{"formula": "orthorhombic EuAl3CmO7", "sg": "Cmm2", "xc": "DFT (r2SCAN)", "density of states at the Fermi level [per eV per atom]": 0.049}
{"formula": "rhombohedral Cd3MnI8", "sg": "R-3m", "xc": "r²SCAN+U+rVV10", "largest local spin moment inside an integration sphere [μB]": 4.64}
{"formula": "monoclinic La2ScCrS6", "sg": "P21/c", "xc": "DFT (r2SCAN)", "F_vib(50 K) [meV per atom]": 37, "F_vib(100 K) [meV per atom]": 34, "F_vib(200 K) [meV per atom]": 18, "F_vib(298 K) [meV per atom]": -8, "F_vib(600 K) [meV per atom]": -129, "F_vib(1000 K) [meV per atom]": -350}
{"formula": "CaNi3Si2", "sg": "C2/m", "xc": "DFT (r2SCAN)", "average net Bader charge per Ca atom [e]": 1.38, "average net Bader charge per Ni atom [e]": -0.44, "average net Bader charge per Si atom [e]": -0.03}
{"formula": "CaCoNiGe2", "sg": "I-4m2", "case": "-3% biaxial strain in the (001) plane", "xc": "HSEsol", "calculated band-gap energy [eV]": 0.00}
{"formula": "tetragonal VWO4", "sg": "I41md", "xc": "r²SCAN+U", "total magnetic moment per atom [μB per atom]": 0.50}
{"formula": "rhombohedral Mn3CrO8", "sg": "R-3m", "xc": "r²SCAN+U+rVV10", "site-resolved magnetic moment (Mn) [μB]": 2.71, "site-resolved magnetic moment (Cr) [μB]": 1.79}
{"formula": "tetragonal Cs3Ca2Br7", "sg": "I4/mmm", "xc": "r²SCAN+rVV10", "E above hull [meV per atom]": 3, "E_coh per atom [eV atom⁻¹]": 3.65, "volumetric mass density [g cm⁻³]": 3.74}
{"formula": "tetragonal BaRhIn5", "sg": "P4/mmm", "xc": "DFT (r2SCAN)", "reflectivity for light of wavelength 450 nm [%]": 56, "reflectivity for light of wavelength 550 nm [%]": 65, "reflectivity for light of wavelength 633 nm [%]": 70, "reflectivity for light of wavelength 650 nm [%]": 70}
{"formula": "monoclinic scandium orthoniobate", "sg": "C2/m", "xc": "DFT (PBEsol)", "softest optical mode frequency at q = 0 (negative if unstable) [cm-1]": 82.60, "orientationally averaged electronic relative permittivity εr,∞": 4.663, "zero-frequency electronic refractive index (directional average)": 2.159}
{"formula": "monoclinic SrAg2F6", "sg": "P21/m", "xc": "DFT (r2SCAN)", "electron effective mass m* [mₑ]": 12.00}
{"formula": "delta-dinickel silicide", "xc": "vdW-DF2", "remark": "it relaxed far from the starting structure", "mean atomic volume [Å^3/atom]": 12.3, "lab value": "volume 10.87 Å³/atom (diffraction)"}